Task: estimate the HSE06 result for rock-salt BaO.
Answer: calculated direct gap Eg^dir 3.32 eV
As measured, it has a smallest direct gap of 3.98 eV (NaCl type, single crystal, 2 K, direct gap at X point).

Task: estimate the r2SCANh result for Zn2AlO2N [Cmc21].
Answer: calculated direct gap Eg^dir 3.11 eV, mass density 5.03 g/cm^3 and formation energy with respect to competing phases 8 meV atom⁻¹

Task: estimate the HSE06 result for AgF2 (silver fluoride) [I4/mcm].
Answer: calculated direct gap Eg^dir 1.08 eV, calculated electronic band gap Eg with SOC included 0.92 eV and calculated Eg^dir (with SOC) 0.92 eV
When AgF2 (alpha-AgF2, Pbca) is measured, the band gap is 2.2 eV (ceramic, spectroscopic ellipsometry).

Task: estimate the HSE06 result for ZrSnN2 (zirconium tin nitride) [R3m].
Answer: calculated direct gap Eg^dir 2.50 eV and mass density 5.94 g/cm^3

Q: What does HSE06 give for CuMg4O5 (copper magnesium oxide) [C2/m]?
A: The calculated direct gap Eg^dir is 3.68 eV.

Task: estimate the HSE06 result for FeCrV2O8 (iron chromium vanadium oxide) [C2/m].
Answer: calculated direct gap Eg^dir 3.03 eV

Q: What does r2SCAN+U give for NaUI6 (sodium uranium iodide) [C2]?
A: The calculated direct gap Eg^dir is 1.06 eV and the calculated electronic band gap Eg with SOC included is 0.94 eV.

Task: estimate the HSE06 result for CoZnP2O7 [C2].
Answer: calculated direct gap Eg^dir 4.99 eV

Q: What does r²SCAN give for Rb2SnP2O8 [P-3]?
A: The calculated direct gap Eg^dir is 4.74 eV and the calculated electronic band gap Eg with SOC included is 4.73 eV.

Task: estimate the HSE06 result for aurivilliusite (Hg2OI).
Answer: calculated direct gap Eg^dir 1.79 eV, calculated electronic band gap Eg with SOC included 1.52 eV and calculated Eg^dir (with SOC) 1.74 eV

Task: estimate the HSE06 result for HgI2-type ZnCl2.
Answer: calculated direct gap Eg^dir 5.40 eV and calculated electronic band gap Eg with SOC included 5.37 eV

Q: What does HSE06 give for La3FeAlS7 (lanthanum iron aluminum sulfide) [P6_3]?
A: The calculated direct gap Eg^dir is 2.89 eV.